Simulation summary

NiTeS in P3m1 by r²SCAN+rVV10 => zz component of the Ni electric-field-gradient tensor in its principal axis system 1.76 ×10²¹ V/m², asymmetry parameter η of the Ni EFG tensor 0.00, magnitude of the Ni quadrupole coupling constant 6.91 MHz, highest Ni NQR frequency 3.45 MHz, zz component of the Te electric-field-gradient tensor in its principal axis system 3.27 ×10²¹ V/m², asymmetry parameter η of the Te EFG tensor 0.00
Fe-Ir-Ni-Al compound FeIrNiAl in Pmmm by PBEsol+DMFT => largest screened d-shell local moment in the paramagnetic phase 2.432 μ_B, largest instantaneous d-shell moment m$_{inst}$ 2.671 μ_B
RuCs$_{2}$Te$_{3}$O$_{12}$ in R-3m by r2SCAN meta-GGA => zz component of the Cs electric-field-gradient tensor in its principal axis system 0.87 ×10²¹ V/m², asymmetry parameter η of the Cs EFG tensor 0.00, magnitude of the Cs quadrupole coupling constant 0.072 MHz, highest Cs NQR frequency 0.016 MHz, zz component of the Ru electric-field-gradient tensor in its principal axis system -15.4 ×10²¹ V/m², asymmetry parameter η of the Ru EFG tensor 0.00
SrCu2O2 in I41/amd by r2SCAN meta-GGA => mean linear CTE at room temperature 14.0 ×10⁻⁶ K⁻¹, mode-averaged Grüneisen parameter ⟨γ⟩ at room temperature 1.28, thermal pressure coefficient at room temperature 3.1 MPa/K, zero-point volume expansion 0.62 % of volume, V(300 K) 14.82 Å^3/atom, density at room temperature 5.53 g cm⁻³ [measured: density = 5.51 g/cm³ (single crystal, direct density measurement)]
barium strontium aluminum nitride Ba$_{2}$SrAl$_{2}$N$_{4}$ in P2$_{1}$/c by r2SCAN meta-GGA => calculated minimum vertical gap between the valence and conduction bands 2.42 eV
π-SnS in P2$_{1}$3 by r²SCAN+rVV10 => bulk modulus 27 GPa [measured: SnS (Pnma): bulk modulus = 36.6 GPa (synchrotron powder XRD under pressure)]
CuMnCr4S8 in F-43m, at 300 K by r2SCAN meta-GGA => median heat-carrier MFP 120 nm, median speed of heat-carrying phonons 2.9 km s⁻¹, median relaxation time τ of the heat carriers 34 ps
strontium calcium tungsten nitride SrCa$_{2}$WN$_{4}$ in Pmn2$_{1}$, calculated at 300 K by r2SCAN meta-GGA => frequency at 50% cumulative lattice thermal conductivity 49 cm⁻¹, frequency at 90% cumulative lattice thermal conductivity 143 cm⁻¹
RhAuBi6 in R-3 by r²SCAN+rVV10 => mean Bader basin volume V$_{Bader}$ of Rh 20.6 Å3, mean Bader basin volume V$_{Bader}$ of Au 26.1 Å3, mean Bader basin volume V$_{Bader}$ of Bi 29.5 Å3
TbPtSn in P-62m by r2SCAN meta-GGA => maximum ρλ over the transport axes 49.6 ×10⁻¹⁶ Ω m²
KGeON in Pca2$_{1}$ by r2SCAN meta-GGA => electron effective mass 0.37 m₀
KNaPb2Br6 in R3, +2.4% uniaxial strain along [1-100] by LC-ωPBE => calculated smallest valence-to-conduction band gap at the same k-point 7.996 eV